* Au4BiPb (No. 216): rSCAN (remark: doubtful: it includes the strain energy of another functional's geometry) formation energy per atom -0.03 eV per atom
* CGe3Sn4 (No. 215): GGA-PBE formation energy per atom 0.35 eV per atom
* MoN3Nb2 (No. 187): GGA-PBEsol formation energy per atom -1.04 eV per atom
* Sr2SiO4 (Fd-3m): r²SCAN formation energy per atom -2.92 eV per atom; vs measured: Sr2SiO4 (phase not stated): formation enthalpy = -2304.5 kJ/mol (298 K)
* Sr2NbN3 (C2/c): r2SCAN+rVV10 formation energy per atom -1.34 eV per atom
* Fe2LaNP (No. 63): r²SCAN formation energy per atom -0.91 eV per atom
* Fe2Te4W (No. 121): r²SCAN formation energy per atom -0.05 eV per atom
* AlCu6Rh (No. 187): MACE-MPA-0 (machine-learned potential) formation energy per atom -0.08 eV per atom
* CaMo6S8 (No. 2), no spin: r²SCAN formation energy per atom -0.98 eV per atom
* CaMgCu2As2 (Pnnm): r²SCAN formation energy per atom -0.64 eV per atom
* AlGaN3Sc (No. 156): LDA formation energy per atom -1.37 eV per atom
* BeCoSi (No. 129): r²SCAN formation energy per atom -0.20 eV per atom
* BaIO2Tl (No. 63): HSE formation energy per atom -1.44 eV per atom
* CrTe (No. 225): r²SCAN formation energy per atom -0.36 eV per atom
* AlO2Tl (No. 122): r2SCAN+rVV10 formation energy per atom -2.35 eV per atom
* Li3MgAlTe4 (Pnma): r²SCAN formation energy per atom -0.98 eV per atom
* LiTlMoO4 (Cm): r²SCAN formation energy per atom -2.00 eV per atom
* PaPt5Si (No. 123): GGA-PBEsol formation energy per atom -0.88 eV per atom
* C3NbTaTi (No. 107): RPBE (remark: doubtful: it includes the strain energy of another functional's geometry) formation energy per atom -0.73 eV per atom
* HfZn3 (Fm-3m): PET-OMat-S (machine-learned potential) formation energy per atom -0.07 eV per atom
* AuCd2LaPt (No. 107): r²SCAN formation energy per atom -0.71 eV per atom
* B2O6U (No. 5): r2SCAN+rVV10 formation energy per atom -2.89 eV per atom; vs measured: B2O6U (C2/c): formation enthalpy = -2543 kJ/mol (298.15 K, reaction calorimetry)
* double perovskite Ba2MnO6W: r2SCANh formation energy per atom -2.81 eV per atom
* HfTcH (P4/nmm), no spin: r²SCAN formation energy per atom -0.41 eV per atom
* Cl4K3Rb (No. 221): PET-OMAD-S (machine-learned potential) formation energy per atom -1.98 eV per atom
* YAlCl6 (P312): r2SCANh formation energy per atom -2.20 eV per atom
* Cu2SnS4 (R-3m): r²SCAN formation energy per atom -0.37 eV per atom
* Mo2PbS6Sn (No. 7): r2SCAN+rVV10 formation energy per atom -0.81 eV per atom
* TlPb2Te2Br (I4/mmm): r²SCAN formation energy per atom -0.64 eV per atom
* Ca3C6ICl5 (R3m): r2SCAN+rVV10 formation energy per atom -1.56 eV per atom
* TlLaF4 (P4/mmm): r²SCAN formation energy per atom -3.59 eV per atom
* Cs2KRhF6 (Fm-3m): r2SCAN+rVV10 formation energy per atom -2.71 eV per atom